DFT results

Calculations on the (110) surface of LaScAgGa (F-43m) (7.6 Å film) with r²SCAN+SOC yield a work function of 3.32 eV.
Calculations on Cu₂Pd₃Y₃ (Cmcm) with r2SCAN yield an electric field gradient Vzz at Cu of 4.69 ×10²¹ V/m², an electric field gradient asymmetry η at the copper nucleus of 0.62, a Cu NQCC (absolute value) of 25.0 MHz and a maximum copper nuclear quadrupole resonance (NQR) frequency of 13.3 MHz.
Calculations on RbBr₆Cl (P1) with HSE06 yield a theoretical E_gap of 3.03 eV.
With HSE06, we obtain for the sulfur 2p3/2 core state in rock-salt scandium monosulfide a Fermi-referenced EB of 163.12 eV.
Calculations on AlBaGe (P6̄m2) with r2SCAN yield a formation energy from the elements of -0.57 eV atom⁻¹.
With r²SCAN+rVV10, we obtain for 1T-Nb₂CS₂ a CIELAB lightness L* of 65, an a* (CIELAB colour) of -3, a CIE 1976 b* coordinate of -6 and a C* value in CIELAB color space of 7.
Calculations on half-Heusler lithium zinc nitride (+1% uniaxial strain along [111]) with PBEsol (remark: without LO-TO splitting) yield a highest optical phonon frequency at Γ of 483 cm-1.
With vdW-DF3-opt1, we obtain for SnZn₂Ru₄Ge (P4/mmm) (remark: doubtful: it includes the strain energy of another functional's geometry) a formation energy from the elements of -0.06 eV atom⁻¹.
Calculations on PdCaF₅ (C2/c) with r²SCAN shifted to the HSE06 gap yield a theoretical excess of the optical onset over the energy gap of 0.25 eV, a direct absorption edge (α = 10 μm⁻¹) of 3.10 eV, a direct absorption coefficient at 589 nm of 0.00 per μm and an ideal solar cell efficiency η (thickness L = 0.5 μm, direct absorption) of 4.1 %.
With r2SCAN, we obtain for CuNiNb (Imm2) an ε2^inter(3 eV) of 21 and an ε2^inter(5 eV) of 10.
Calculations on HfNbMo2 (P4/mmm) with r2SCAN yield a formation energy from the elements of -0.05 eV atom⁻¹.
Calculations on RbPbI3 (Pnma) with r²SCAN+rVV10 yield a ⟨q_Bader⟩(Rb) of 0.84 e, a ⟨q_Bader⟩(Pb) of 1.00 e and a ⟨q_Bader⟩(I) of -0.61 e.
With r²SCANh, we obtain for lutetium mononitride (LuN) (Fm3̄m) a theoretical minimum direct band gap of 1.55 eV. In the lab, LuN (Fm-3m) shows a smallest direct gap of 1.55 eV (optical absorption edge).
Calculations on RhZnSr₂O₅ (Cmc2₁) with r2SCAN yield a valence-band effective DOS at 300 K of 8.1e+19 per cm³, a separation of the two highest valence bands in the VBM spin channel of 0.00 eV and an energy spacing ΔE between the α- and β-spin valence-band tops of 0.11 eV.
With r2SCAN, we obtain for Ag₅Cu (C2/m) a theoretical E_gap of 0.00 eV.
With r²SCAN+U, we obtain for USr₂Cs₃O₆ (C2/m) a separation of the two highest valence bands in the VBM spin channel of 1.42 eV and an energy spacing ΔE between the α- and β-spin valence-band tops of 1.36 eV.
With RPA@r²SCAN, we obtain for LiAu₂Sb (P4/mmm) a formation energy from the elements of -0.19 eV atom⁻¹.
With r²SCAN+rVV10, we obtain for RbSrI2Br (P4/mmm) a density-of-states mass of conduction electrons of 0.38 m0, an electron effective density of states (Nc) at 300 K of 5.9e+18 per cm³, a splitting between the lowest and second-lowest conduction bands of 0.58 eV, a mh* of 1.4 m0, a mh* (DOS) of 2.7 m0 and a valence-band effective DOS at 300 K of 1.1e+20 per cm³.
Calculations on TiInSr₂S₅ (Cmc2₁) with r²SCAN and HSE06 (remark: signs depend on the cell's orientation) yield a piezoelectric stress coefficient e15 of 0.20 C/m², a piezoelectric stress coefficient e24 of 0.17 C/m², a piezoelectric stress coefficient e31 of 0.19 C/m², a piezoelectric stress coefficient e32 of 0.32 C/m² and a piezoelectric stress coefficient e33 of 0.69 C/m².
Calculations on PuKCl₆ (C2/m) with r²SCAN+rVV10 yield a theoretical E_gap of 0.86 eV.
With r²SCAN+U, we obtain for AgNiS₂O₈ (P1̄) (at 300 K) a phonon thermal conductivity in the a direction inside one 100 nm grain of 1.2 W/mK, a lattice thermal conductivity along the b axis within a single 100 nm grain of 1.1 W/mK and a phonon thermal conductivity in the c direction inside one 100 nm grain of 0.79 W/mK.
With HSE06, we obtain for Pb₅STe₂Se₂ (Imm2) a mean Te–neighbor distance (6 nearest neighbors) of 3.197 Å.
With GW (G0W0@PBE), we obtain for HgNa₂O₂ (I4/mmm) a theoretical E_gap of 3.46 eV.
With r2SCAN, we obtain for PdHo₂BaO₅ (P4/mbm) a mean atomic volume of 13.6 A^3/atom. In the lab, PdHo2BaO5 (P4/mbm) shows a volume of 13.84 Å³/atom (diffraction).
Calculations on GaTiSi (Cmcm) (-1.2% biaxial strain in the (001) plane) with r2SCAN yield a maximum distance from Ga to its first-shell neighbors of 3.151 Å and a strain component in the direction normal to (001) of 0.712 %.
With r2SCAN, we obtain for Pd₄ZrHf₂As₄ (Pm) a resistivity–mean free path product along the worst axis of 331 ×10⁻¹⁶ Ω m².
Calculations on CoV2S6 (C2/m) (at 300 K) with r²SCAN+rVV10 (remark: metallic, and in good metals electrons carry most of the heat; the lattice part leaves out scattering by electrons, so may be too high) yield a phonon thermal conductivity along the a axis of 3.5 W/mK, a κph ∥ b of 28 W/mK and a κ_lat (c axis) of 16 W/mK.
With r2SCAN, we obtain for RuBaO₅ (R3̄c) a Ru–O nearest-neighbor distance of 1.76 Å and a Ba–O nearest-neighbor distance of 2.69 Å.
With r²SCAN+rVV10, we obtain for C20H30Se (C2) an electric field gradient Vzz at Se of -58.0 ×10²¹ V/m² and an electric field gradient asymmetry η at the selenium nucleus of 0.43.
With HSE12s, we obtain for the (112̄0) W₂Zr₂C₃ surface (R3̄m) (7.8 Å film) a theoretical E_gap of 0.00 eV.
With r2SCAN, we obtain for MoW₆ (R3̄) an elastic constant C15 of 12.4 GPa.
Calculations on Al₂PtCo (P4/mmm) with r2SCAN yield an unscreened intraband plasma energy of 6.28 eV, a smallest eigenvalue of the unscreened plasma frequency tensor of 5.41 eV, a lowest plasmon energy of 20.29 eV, a solar energy absorption of an opaque layer of 42 %, a visible light transmittance of a 10 nm film of 40 % and a bandwidth of hyperbolic dispersion of 0.00 eV.